Simulation summary

PBE0 run on BN in F-43m finished: computed smallest direct gap = 11.31 eV [measured: BN (hexagonal (layered), P63/mmc): smallest direct gap = 6.42 eV (film, 300 K, photocurrent excitation spectroscopy)]
r2SCAN+rVV10 run on CsIn4I5 in R-3m finished: mass per unit volume = 4.67 g cm⁻³, decomposition energy ΔEd (compound minus competing phases) = 68 meV/atom, cohesive energy (E_coh) = 2.57 eV atom⁻¹
HSEsol run on NaLiAl2Se4 in Pm finished: magnetic moment = 0.0 Bohr magnetons per atom
DFT (r2SCAN) run on γ-TiAl, -1% [110] uniaxial strain finished: mean atomic volume = 16 A^3/atom
DFT (LDA) run on BaAlSiH in P3m1 finished: hole effective mass mh* harmonically averaged over directions = 1.522 m_e
DD-r2SCANH with spin-orbit coupling run on Rb2SnBr6 in P-3m1 finished: DD-r2SCANH minimum direct gap minus fundamental gap = 0.05 eV
r2SCAN with independent particles and r2SCAN's gap, where absorption reaches 1 per μm run on Tl2SiF6 in Fm-3m, gap: own, wavelength: 589, thickness: 500 finished: absorption onset (α = 1 μm⁻¹) = 5.37 eV
DFT (PBEsol) run on MnNi6Al in P4/mmm finished: density of states within about 0.2 eV of the Fermi energy = 0.935 states/eV per atom, spin polarization ratio near the Fermi energy = -16.79 %, maximum local spin moment = 3.028 Bohr magnetons
DFT (PBE) run on CsK3Br4 in Pm-3m finished: Hill-averaged shear modulus GH = 6.60 GPa, polycrystalline Young's modulus (Hill) = 16.86 GPa, highest zone-center phonon frequency of the computed cell = 111.0 cm⁻¹, E_mix (ref. KBr and CsBr, both Fm-3m) = 28.95 meV/atom, ν_VRH = 0.277, vL (polycrystal) = 2.740 km/s
DFT (PBEsol) run on δ-HfN, +2% equibiaxial strain in (001) finished: lowest ω_opt(Γ) (< 0 if imaginary) = 445.6 cm⁻¹, ab-plane electron-phonon resistivity at 300 K = 14.64 μΩ·cm, phonon-limited resistivity along the c axis at 300 K = 11.13 μΩ·cm, λep = 0.806, average distance an electron travels between collisions at 300 K = 5.191 nm [measured: unstrained HfN (Fm-3m): resistivity = 33 μΩ cm (295 K, handbook value); unstrained HfN (rock-salt, Fm-3m): resistivity = 33 μΩ cm (bulk, approximate)]
hybrid DFT (HSE06) run on Mg2ZnAsP in P2/m finished: computed Eg = 1.0 eV
HISS run on LuCdCCl in P-3m1 finished: computed bandgap energy Eg from HISS = 2.65 eV, offset of the lowest direct gap above the band gap calculated with HISS = 0.00 eV
DFT (r2SCAN) run on Y2BeZn2Si in P3m1 finished: mass per unit volume = 5.11 g cm⁻³, decomposition energy ΔEd (compound minus competing phases) = 127 meV/atom, cohesive energy (E_coh) = 3.73 eV atom⁻¹, DOS(EF) = 0.33 per eV per atom
r2SCAN+D4 run on NH3S2Cl2 in P1 finished: mean atomic volume = 18 A^3/atom
PBE+D3(BJ) run on Mg2ZnCl6 in C2/m, two-dimensional crystal, layer number N = 1 finished: energy of cleavage = 0.2 J m⁻²
r2SCAN+rVV10 run on InGa2AlSb4 in Pmn21 finished: mean atomic volume = 30 A^3/atom
DFT (r2SCAN) run on La2MoO6 in P31m finished: formation enthalpy = -2.8 eV atom⁻¹
DFT (r2SCAN) run on SrMn4Bi5 in P63/mmc finished: mean atomic volume = 27 A^3/atom
DFT (r2SCAN) run on TlNbO3 in Ima2 finished: decomposition energy ΔEd (compound minus competing phases) = -31 meV/atom
rev-vdW-DF2 run on Hg3AsSe4Cl in P63mc finished: mass per unit volume = 6.98 g cm⁻³
DFT (r2SCAN) run on BaMg2GeSi in I4mm finished: r2SCAN square-wire resistivity ρ (w = 8 nm, T = 300 K) = 131.7 μΩ·cm
hybrid DFT (HSE06) run on KH3ClF3 in R3 finished: computed Eg = 7.3 eV
DFT (r2SCAN) run on RuRh in P-3m1 finished: density of states within about 0.2 eV of the Fermi energy = 0.966 states/eV per atom, mean carrier speed at the Fermi energy = 4.804 10⁵ m/s
DFT (PBEsol) run on D022 TiAl3 in I4/mmm finished: formation enthalpy = -0.4 eV atom⁻¹ [measured: formation enthalpy = -0.369 eV/atom]